formula	symmetry	system	measured	functional	remark	result
GeK2Se4	P2_1/c	-	-	r2SCAN+rVV10	-	volume per atom 30 Å^3/atom
Au2LaO16S4	C2/m	(100) face, terminated by 2 O, with 2 O beneath, from the bulk band edges	-	r²SCAN	-	surface EA 6.8 eV
Bi2Mg4Ni	I4/mcm	-	-	r²SCAN	-	Ni 3d orbital occupancy per atom 9.1; centre of gravity of the occupied Ni 3d states with respect to the Fermi energy -1.54 eV; Bi 6s orbital occupancy per atom 1.9; centre of gravity of the occupied Bi 6s states with respect to the Fermi energy -10.93 eV; Bi 6p orbital occupancy per atom 4.2; centre of gravity of the occupied Bi 6p states with respect to the Fermi energy -2.49 eV
C38-type manganese aluminum germanide	-	-	band gap 0 eV (metallic, no gap)	r2SCAN+DMFT at 600 K with a fixed double counting	-	visible light transmittance of a 10 nm metal film (DMFT) 26 %; energy gap of the paramagnetic phase in the DMFT optical-response calculation 0.0 eV; ∫σ_DMFT(ω)dω/∫σ_band(ω)dω for ħω below 0.5 eV 59 %; DMFT-calculated linear absorption coefficient for 5000 nm light 16.1 per μm; 5000 nm optical reflectivity within DMFT 73 %; solar absorptance α_s of a planar surface (DMFT) 50.4 %
As2BeGe	I-42d	temperature: 300, grain: 20, mass of: Be, mass: 200.0	-	Boltzmann equation in the hybrid HSE06, with Be's mass set to 200	-	orientationally averaged lattice thermal conductivity κ_lat with boundary scattering in 20 nm grains and a modified mass for one element (HSE06-BTE, T = 300 K) 2.61 W m⁻¹ K⁻¹
Sb on top of AlN (000-1)	-	-	-	r2SCAN with HSE06 band edges	this method failed its lab check	n-type barrier height 2.26 eV; p-type barrier height 3.35 eV
CoMo2O10Sb2	C2/c	-	-	r2SCAN+U	-	magnetic moment at the Co site 2.60 μB
α-tin(II) sulfide	Pnma	migration of the S vacancy, ion charge: -2, path: the easiest	-	HSE06 on a learned potential's paths	-	barrier height for migration 0.64 eV
scheelite-type scandium vanadate	-	-	ScVO4 (I41/amd): volume 11.72 Å³/atom (diffraction)	r²SCAN	-	volume per atom 10 Å^3/atom
Mg4PdPt2Au	R-3m	-	-	r²SCAN	-	volume-normalised absorption cross-section of a small spherical particle in water over 400–700 nm 23 μm²/μm³; volume-normalised absorption cross-section of a small spherical particle in water over 700–1350 nm 2.4 μm²/μm³
CrP2S7	C2	at 300 K	-	r2SCAN+rVV10	metallic, and in good metals electrons carry most of the heat; the lattice part leaves out scattering by electrons, so may be too high	a-axis phonon thermal conductivity κ_ph 1.7 W m⁻¹ K⁻¹
C14H18Ag2Cl4N2	C2/m	-3% (001) biaxial strain	-	r2SCAN+D3(BJ)	-	theoretical band-gap energy 0.4 eV
GeIrS	P2_1/c	600 K	-	r²SCAN	-	phonon frequency at 50% of cumulative κ_lat (grain size 100 nm) 82 cm-1; phonon frequency at 90% of cumulative κ_lat (grain size 100 nm) 131 cm-1
Cl6KMgV	C2/c	-	-	HSE06	-	theoretical band-gap energy 3.0 eV
AuCl3Rb4	Cmmm	at the lattice parameters of Rb4AuBr3	-	PBEsol	-	lowest zone-center optical phonon frequency (negative if imaginary) 32.67 cm-1; average ε_∞ 2.578; direction-averaged n(0) 1.605
In2SiPo	I-42d	-	-	HSE06+D3	-	theoretical band-gap energy 0.5 eV